Calculated properties

AgCuAlF6 (P-31c); r2SCAN; density 4.41 g/cm³
rhombohedral ScZrP₂ (R3̄m); LDA; volume 17.5 Å³ per atom
MgNi6As4 (P-6m2); r2SCAN; states at the Fermi level per eV per atom of its element (Ni 3d) 0.60; states at the Fermi level per eV per atom of its element (As 4s) 0.055; states at the Fermi level per eV per atom of its element (As 4p) 0.36
hexagonal MgCdI₂ (P6₃/mmc); r2SCAN; mean electronic relative permittivity 4.483; long-wavelength refractive index (mean over directions) 2.117
tetragonal Mg₂MoRu (P4mm); r2SCAN; permittivity at 633 nm (ε1) 15; permittivity at 633 nm (ε2) 23
monoclinic Ni₈Al₂Si (C2/m); r2SCAN; interband ε2 (0.5 eV) 75; interband ε2 (0.75 eV) 51; interband ε2 (1 eV) 39; interband ε2 (1.25 eV) 33; interband ε2 (1.5 eV) 25; interband ε2 (2 eV) 17
trigonal Sc₂S (P3̄m1); r2SCAN; density 3.26 g/cm³; energy above competing phases 17 meV/atom; cohesive energy 5.06 eV/atom; states at Fermi level 0.56 per eV per atom
Tl2Cu2NpS4 (C2/m); r2SCAN; effective density of valence states at 300 K 4.1e+19 per cm³; distance to the next valence band of its spin 0.25 eV; distance to the valence top of the other spin 0.17 eV
P-1 CaGe2O5(10-1) on Pnma GeS(001); r²SCAN+rVV10 with HSE06 band edges; valence offset (film less substrate) -2.26 eV; conduction offset (film less substrate) 0.72 eV
C7H11NO4S (P-1); r²SCAN+rVV10; bulk over shear modulus 2.15; longitudinal sound speed 3.91 km/s; transverse sound speed 2.09 km/s; mean sound speed 2.34 km/s; Debye temperature 337 K; minimum lattice thermal conductivity 1.1 W/(m K)
monoclinic AgIn₆Ga₃ (P2₁/c); r2SCAN; states at the Fermi level per eV per atom of its element (Ag 4d) 0.052; states at the Fermi level per eV per atom of its element (In 5s) 0.11; states at the Fermi level per eV per atom of its element (In 5p) 0.31; states at the Fermi level per eV per atom of its element (Ga 4s) 0.094; states at the Fermi level per eV per atom of its element (Ga 4p) 0.29
In2S3 (P61); r²SCAN+rVV10; volume 25.7 Å³ per atom [measured: In2S3 (R-3c): volume = 21.83 Å³/atom (diffraction)]